Reported measurements

Fe2Mo3O8 (P63mc, Z = 2, single crystal, 300 K, synchrotron single-crystal XRD) by measurement -> volume of the unit cell 291.6 Å³
ThN (Fm-3m, Z = 4) by measurement -> volume of the unit cell 137.2 Å³
CeHg2 (AlB2 type, P6/mmm, 3 atoms per cell) by measurement -> volume of the unit cell 75.1 Å³
Pd (cubic, Fm-3m, 4 atoms per cell) by measurement -> volume of the unit cell 58.86 Å³
Na2LiAlP2 (Cmce, 48 atoms per cell, diffraction) by measurement -> volume of the unit cell 911.9 Å³
KV(SO4)2 (R-3, hexagonal axes, 36 atoms per cell, single crystal, 143 K) by measurement -> volume of the unit cell 466.1 Å³
Ba3SnO (antiperovskite, Pm-3m, 5 atoms per cell) by measurement -> volume of the unit cell 161.7 Å³
CaMg(CO3)2 (dolomite, R-3, hexagonal axes, Z = 3) by measurement -> volume of the unit cell 320.5 Å³
CaF2 (CaF2 type, Fm-3m, Z = 4, powder, 304 K, X-ray diffraction) by measurement -> volume of the unit cell 163.2 Å³
Nb6Ni16Si7 (Th6Mn23 type (G phase), Fm-3m, Z = 4) by measurement -> volume of the unit cell 1423 Å³
Zn4B6SeO12 (I-43m, 46 atoms per cell, diffraction) by measurement -> volume of the unit cell 453 Å³
Cs2ZnN12 (Pca21, Z = 4, diffraction) by measurement -> volume of the unit cell 1112 Å³
Ho5Ni2Sb (I4/mcm, 32 atoms per cell, diffraction) by measurement -> volume of the unit cell 763.2 Å³
AgFeO2 (3R delafossite, R-3m, hexagonal axes, 12 atoms per cell, 300 K, hexagonal setting, powder XRD) by measurement -> volume of the unit cell 148.6 Å³
MnCo2Si (Fm-3m, Z = 4, single crystal, 298 K, single-crystal X-ray diffraction) by measurement -> volume of the unit cell 181.2 Å³
CuSiH2O4 (R-3, hexagonal axes, Z = 18, diffraction) by measurement -> volume of the unit cell 1346 Å³
EuVO4 (zircon, I41/amd, 24 atoms per cell, 300 K, powder XRD) by measurement -> volume of the unit cell 333.9 Å³
CdGeO3 (R-3, hexagonal axes, Z = 6, structure refinement) by measurement -> volume of the unit cell 336.2 Å³
NH4H2PO4 (H2_2 tetragonal, I-42d, Z = 4) by measurement -> volume of the unit cell 425.2 Å³
UClN (P4/nmm, Z = 2) by measurement -> volume of the unit cell 107.8 Å³
C10H5ClNO (P-1, 36 atoms per cell, 93 K, diffraction) by measurement -> volume of the unit cell 366.6 Å³
NdCu2In (MnCu2Al type, Fm-3m, 16 atoms per cell) by measurement -> volume of the unit cell 305.5 Å³
V8C7 (cubic, ordered, P4332, Z = 4) by measurement -> volume of the unit cell 578.4 Å³
Ca5(VO4)3Cl (apatite (vanadinite), P63/m, Z = 2, powder XRD Rietveld) by measurement -> volume of the unit cell 603.9 Å³